DFT results

Mg3Sb2 (space group P-3m1)
functional: r²SCAN+rVV10
lattice thermal conductivity along a at 300 K by the Boltzmann equation in r2SCAN: 1.54 W/(m K)
lattice thermal conductivity along b at 300 K by the Boltzmann equation in r2SCAN: 1.54 W/(m K)
lattice thermal conductivity along c at 300 K by the Boltzmann equation in r2SCAN: 1.57 W/(m K)
free path beyond which half of the heat is carried at 300 K by the Boltzmann equation in r2SCAN: 7.5 nm
mean lattice thermal conductivity with one isotope of each element at 300 K by the Boltzmann equation in r2SCAN: 1.57 W/(m K)
share of the heat-carrying phonons' scattering that is by four-phonon collisions at 300 K by the Boltzmann equation in r2SCAN: 14.0 %
measured: thermal conductivity 1.55 W/(m K) (single crystal, in the basal plane, steady state below 300 K), thermal conductivity 1.4 W/(m K) (300 K, lattice part, p-type, approximate)

Cu2InBSe4 (space group I-4)
functional: r²SCAN
lattice thermal conductivity along a at 300 K by the Boltzmann equation in r2SCAN: 3.34 W/(m K)
lattice thermal conductivity along b at 300 K by the Boltzmann equation in r2SCAN: 3.34 W/(m K)
lattice thermal conductivity along c at 300 K by the Boltzmann equation in r2SCAN: 3.23 W/(m K)
free path beyond which half of the heat is carried at 300 K by the Boltzmann equation in r2SCAN: 70.4 nm
mean lattice thermal conductivity with one isotope of each element at 300 K by the Boltzmann equation in r2SCAN: 3.37 W/(m K)
share of the heat-carrying phonons' scattering that is by four-phonon collisions at 300 K by the Boltzmann equation in r2SCAN: 11.2 %

Cs3Bi7Se12 (space group Cm)
functional: r²SCAN
lattice thermal conductivity along a at 300 K by the Boltzmann equation in r2SCAN: 0.44 W/(m K)
lattice thermal conductivity along b at 300 K by the Boltzmann equation in r2SCAN: 0.90 W/(m K)
lattice thermal conductivity along c at 300 K by the Boltzmann equation in r2SCAN: 0.39 W/(m K)
free path beyond which half of the heat is carried at 300 K by the Boltzmann equation in r2SCAN: 17.4 nm
mean lattice thermal conductivity with one isotope of each element at 300 K by the Boltzmann equation in r2SCAN: 0.61 W/(m K)
share of the heat-carrying phonons' scattering that is by four-phonon collisions at 300 K by the Boltzmann equation in r2SCAN: 11.7 %